First-principles data

When Pb3ScCl9 [R-3] is calculated with r2SCAN meta-GGA, the high-frequency dielectric constant ε_∞ is 4.00, the lowest Γ-point optical vibrational wavenumber is 4 1/cm and the frequency of the highest optical mode at the Γ point (LO–TO splitting included) is 328 1/cm. When Fe4GaB4 [#71] is calculated with r2SCAN meta-GGA, the cell volume per atom is 9 Å³/atom. When Pb4CuO5 [#11] is calculated with r2SCAN meta-GGA, the cell volume per atom is 21 Å³/atom. When BiSbO3 [#9] is calculated with r²SCAN+rVV10, the formation energy per atom is -1.4 eV per atom. We ran r²SCAN+rVV10 on ScMoO4 [#12] and found that its density is 4.27 g/cm3, its energy relative to the most stable decomposition products is 73 meV atom⁻¹ and its cohesion energy is 6.42 eV per atom. We ran a learned potential, which relaxed it where DFT didn't on Na2Mn2O5 [P-1] and found that its MLIP-relaxed volume is 10.56 Å³/atom, its formation energy ΔE_f predicted by a machine-learned interatomic potential (MLIP) for its own relaxed structure is -1.848 eV per atom and its ML-predicted energy above hull at the ML-relaxed geometry is 95 meV atom⁻¹. When La2MgBi2 [P4/mbm] is calculated with r2SCAN meta-GGA, the density is 7.39 g/cm3, the energy relative to the most stable decomposition products is 151 meV atom⁻¹, the cohesion energy is 3.73 eV per atom and the N(E_F) is 0.16 per eV per atom. When CuGaSe2, doped with 10^16 cm⁻³ Zn and 10^20.7 cm⁻³ Ag, grown at 950 °C with anion share 1 and copper share 1 and 10^0 bar of hydrogen, annealed at 400 °C is calculated with r²SCAN, the thermal ionisation energy of the acceptor is 0.0408 eV. When double perovskite Ca2FeReO6 is calculated with DFT (PBE), the density is 5.93 g/cm3, the energy relative to the most stable decomposition products is 15 meV atom⁻¹, the cohesion energy is 5.67 eV per atom and the N(E_F) is 0.39 per eV per atom. When Bi substituting for Zr in Zr2Ti3N5 [R-3m] (1 in 8) is calculated with DFT (PBEsol), the cell length a is 3.095 Å, the length of lattice vector c is 37.95 Å, the average nearest-neighbor distance at the 6-coordinate dopant site is 2.362 Å and the volumetric strain based on volume per atom is 1.958 %. We ran r2SCAN meta-GGA on Th3In5 [#63] and found that its cell volume per atom is 28 Å³/atom. We ran r²SCAN+U on trirutile Ta2VO6 and found that its cell volume per atom is 12 Å³/atom. When Ta2VO6 (P42/mnm) is measured, the volume is 11.05 Å³/atom (diffraction). We ran HSE06 hybrid DFT on AgWO3(OH)·H2O [#4] and found that its computed smallest direct band-gap energy E_g,dir is 3.39 eV. We ran DFT (PBEsol) on AlB2-type TiB2 [P6/mmm] (remark: doubtful) and found that its electron-phonon resistivity at 300 K is 6 micro-ohm cm. Experiment gives it a resistivity of 9 μΩ cm (C32 hexagonal). When gray tin (tin) (at 6 GPa) is calculated with DFT-LDA, the computed E_g is 0.0 eV. As measured, Sn (α, Fd-3m) at ambient pressure has a band gap of 0.0 eV (300 K). We ran WC on zinc-blende ZnO (at 10 GPa) and found that its effective mass of electrons is 0.13 mₑ. As measured, ZnO (wurtzite, P63mc) at ambient pressure has an electron mass of 0.24 m_e. When Rb7O2F3 [#12] (ISPIN = 1) is calculated with r²SCAN+rVV10, the density is 3.83 g/cm3 and the cohesion energy is 3.11 eV per atom. We ran r2SCAN meta-GGA on HfFeP [Pnma] and found that its density is 10.45 g/cm3, its cohesion energy is 5.76 eV per atom and its N(E_F) is 0.389 per eV per atom. When ZrSiC2 (11-20) [#160] (d_slab = 9.9 Å) is calculated with DFT (PBEsol), the surface IP is 3.7 eV. When zinc-blende ZnS [#216] is calculated with r2SCAN meta-GGA, the computed E_g is 2.7 eV. Experiment gives it a band gap of 3.54 eV (β, 300 K). When Cr2Ir2C [R-3m] is calculated with time-dependent r²SCAN, the main EELS peak energy (TDDFT) is 30.0 eV. When Pd6Sn2As [#189] is calculated with r2SCAN meta-GGA, the density is 10.61 g/cm3, the energy relative to the most stable decomposition products is -4 meV atom⁻¹, the cohesion energy is 4.27 eV per atom and the N(E_F) is 0.20 per eV per atom. When 4H hexagonal silver is calculated with DFT (PBEsol), the cell length a is 2.869 Å, the length of lattice vector c is 9.359 Å, the density is 10.74 g/cm3 and the mean nearest-neighbour distance is 2.867 Å. Experiment gives Ag (P63/mmc) a = 2.886, c = 10 Å (diffraction). Experiment gives Ag (phase not stated) a density of 10.5 g/cm³ (293 K, cubic). When tetragonal lead titanate [#99] (at 20 GPa) is calculated with DFT (PBEsol), the incompressibility is 260 GPa. Experiment gives PbTiO3 (tetragonal perovskite, P4mm) at ambient pressure a bulk modulus of 82.4 GPa (powder, 298 K, Birch-Murnaghan fit, K0' fixed at 4, diamond-anvil X-ray diffraction). We ran DFT (PBEsol) on rock-salt calcium sulfide and found that its effective mass of electrons is 0.40 mₑ. When BaSrAuAs [F-43m] is calculated with DFT (PBE), the magnetization M is 0.0 Bohr magnetons per atom. We ran r²SCAN+U on MoO (molybdenum monoxide) [#131] and found that its magnetization M is 0.0 Bohr magnetons per atom. When La3ThPt3 [#167] is calculated with r2SCAN meta-GGA, the density is 10.62 g/cm3, the energy relative to the most stable decomposition products is 9 meV atom⁻¹, the cohesion energy is 6.09 eV per atom and the N(E_F) is 0.92 per eV per atom. We ran r2SCAN meta-GGA on LiMg2In3 [#51] and found that its cell volume per atom is 22 Å³/atom. When rutile GeO2 [P42/mnm] is calculated with DFT (PBE), the computed E_g is 1.2 eV. Measurements on it find a band gap of 4.68 eV (rutile). We ran DFT (PBEsol) on beta-cristobalite SiO2 [I-42d] (-4.5% biaxial strain in the (110) plane, other dimensions held) and found that its total energy per atom referenced to zero strain is 16.64 meV atom⁻¹ and its average in-plane normal stress (+ tensile, − compressive) is -3.912 GPa. We ran HSE06 hybrid DFT on K3Sb2Cl9 [#150] and found that its computed smallest direct band-gap energy E_g,dir is 3.25 eV.